{"formula": "tetragonal La4Zr4BiPb3", "sg": "I4mm", "xc": "DFT-HSE06", "E_form [eV atom⁻¹]": -0.58}
{"formula": "(100) orthorhombic MgCd2Zn2S5 surface", "sg": "Imm2", "case": "7.9 Å film", "xc": "DFT-r2SCAN", "E_vac − E_CBM [eV]": 3.75}
{"formula": "NbAuAl", "sg": "I4mm", "xc": "DFT-r2SCAN", "wavelength at the reflectance minimum [nm]": 520, "reflectance at the dip minimum [%]": 50}
{"formula": "ScNb0.9Ta0.1O4", "sg": "P2/c", "case": "random solid solution", "xc": "DFT-HSE06", "gap from the valence-band maximum to the conduction-band edge at zone-boundary k = (0.5, 0, 0) [eV]": 5.57}
{"formula": "C2/m BiSe2(10-1) on I4/mmm Ba2PbO4(001)", "xc": "r2SCAN+rVV10", "shortest distance across the interface [Å]": 2.12}
{"formula": "monoclinic SrCuInSe3", "sg": "P2_1/m", "xc": "r2SCAN+rVV10", "mean Bader effective charge QB of Sr [e]": 1.51, "mean Bader effective charge QB of Cu [e]": 0.28, "mean Bader effective charge QB of In [e]": 1.27, "mean Bader effective charge QB of Se [e]": -1.02}
{"formula": "amorphous Y40O60", "case": "Pd_Y, mean over sites", "xc": "DFT-HSE06", "remark": "this method failed its lab check; a learned potential made the glass", "E(3-/2-) - E_VBM [eV]": 3.32, "E_CBM - E(3-/2-) [eV]": 1.87, "E(-/+) - E_VBM [eV]": 1.62, "E_CBM - E(-/+) [eV]": 3.57, "E(3-/-) - E_VBM [eV]": 3.29, "E_CBM - E(3-/-) [eV]": 1.90}
{"formula": "monoclinic SrAlSiN3", "sg": "P2_1", "xc": "HSE06+D3", "computed band gap [eV]": 4.63}
{"formula": "cubic molybdenum mononitride (MoN)", "sg": "Pm-3m", "case": "(110) facet, half a layer of Mo2N2 termination above MoN", "xc": "DFT-r2SCAN", "displacement of surface molybdenum atoms away from the middle of the slab [Å]": -0.27, "displacement of surface nitrogen atoms away from the middle of the slab [Å]": 0.11}
{"formula": "C4H14Cl4HgN2", "sg": "P21/c", "xc": "DFT-HSE06", "computed band gap [eV]": 3.38}
{"formula": "Mg3Au4Ga", "sg": "P4/mmm", "xc": "DFT-r2SCAN", "reflectance at a wavelength of 450 nm [%]": 84, "reflectance at a wavelength of 550 nm [%]": 85, "reflectance at a wavelength of 633 nm [%]": 83, "reflectance at a wavelength of 650 nm [%]": 83}
{"formula": "tetragonal Ti4CrTc5", "sg": "P4/mmm", "xc": "DFT-r2SCAN", "wavelength at the reflectance minimum [nm]": 560, "reflectance at the dip minimum [%]": 54}
{"formula": "trigonal Cu3P2S8", "sg": "P-3m1", "xc": "r2SCAN+rVV10", "magnetic moment at the Cu site [Bohr magnetons]": 0.42}
{"formula": "monoclinic Sr2Pb2HoCu3O8", "sg": "P2_1/c", "xc": "r2SCAN+U", "remark": "4f levels left out", "convex hull distance ΔE_hull [meV atom⁻¹]": 5, "density [g cm⁻³]": 7.77, "total mag. moment w/o 4f contribution [μB per formula unit]": 0.00, "formation energy with SOC [eV atom⁻¹]": -1.986}
{"formula": "nickel (Ni)", "observed": "ordered moment = 0.62 μB (for Ni, neutron scattering)", "xc": "LAK", "site-resolved spin magnetic moment of Ni [Bohr magnetons]": 0.98}
{"formula": "orthorhombic lanthanum dititanate", "sg": "Cmc2_1", "observed": "La2Ti2O7 (perovskite layer, P21): static permittivity = 60 (ceramic)", "xc": "DFT-r2SCAN", "static dielectric constant ε0": 58.8}
{"formula": "hexagonal tungsten disilicide", "sg": "P6_222", "case": "at 300 K", "xc": "DFT-r2SCAN", "frequency at which the normalised accumulated lattice thermal conductivity reaches 50% [cm^-1]": 85, "frequency at which the normalised accumulated lattice thermal conductivity reaches 90% [cm^-1]": 193}
{"formula": "tetragonal GdAgS2", "sg": "P4_12_12", "xc": "DFT-r2SCAN", "valence-band hole effective mass within the ab plane [m0]": 1.1, "mh* along c [m0]": 2.8}
{"formula": "Sc3AsTe2", "sg": "C2/c", "xc": "DFT-r2SCAN", "unscreened Drude plasma energy [eV]": 3.31, "minimum unscreened plasma energy over polarizations [eV]": 2.50, "lowest plasmon excitation energy [eV]": 16.78, "absorptance averaged over the solar spectrum in the opaque limit [%]": 61, "light transmittance τv of a 10 nm layer [%]": 55, "width of the energy range where the principal components of Re ε differ in sign [eV]": 0.00}
{"formula": "inverse perovskite rubidium auride oxide", "xc": "r2SCAN+rVV10", "remark": "has imaginary modes; without LO-TO splitting", "top zone-centre optical mode [cm^-1]": 201}
{"formula": "HfNi5", "sg": "Cmmm", "case": "+3% biaxial strain in the (100) plane", "xc": "DFT-PBEsol", "minimum optical phonon frequency ω_min at the Γ point (imaginary modes negative) [cm^-1]": 118.9}
{"formula": "orthorhombic CaLaPdPt", "sg": "Amm2", "xc": "DFT-r2SCAN", "C44 [GPa]": 23.0, "C55 [GPa]": 37.2, "C66 [GPa]": 29.2}
{"formula": "tetragonal ScMnSi", "sg": "P4/nmm", "xc": "DFT-HSE06", "electronic DOS in a window of about ±0.2 eV centered on the Fermi energy [states/eV per atom]": 0.463, "spin polarization P close to the Fermi level [%]": 2.35, "maximum local spin moment [Bohr magnetons]": 3.438}
{"formula": "monoclinic niobium dioxide (NbO2)", "sg": "P2_1/c", "case": "electrons in the conduction band", "xc": "r2SCAN + spin-orbit coupling", "remark": "The undoped crystal's own electrons and holes change the coefficient by 10 μV/K or more up to 10¹⁸ per cm³ at 300 K, up to 10²⁰ at 600 K and up to 10²⁰ at 900 K, and the second set's often at heavier doping and lower temperature too. Those values hang on the gap, and on giving electrons and holes the same relaxation time. r2SCAN usually makes a gap too narrow. HSE06 gives these bands a gap of 0.99 eV", "thermopower at 600 K for a doping level of 1e+18 cm⁻³ [μV/K]": -214, "thermopower at 600 K for a doping level of 1e+19 cm⁻³ [μV/K]": -249, "thermopower at 600 K for a doping level of 1e+20 cm⁻³ [μV/K]": -316, "thermopower at 600 K for a doping level of 1e+21 cm⁻³ [μV/K]": -150}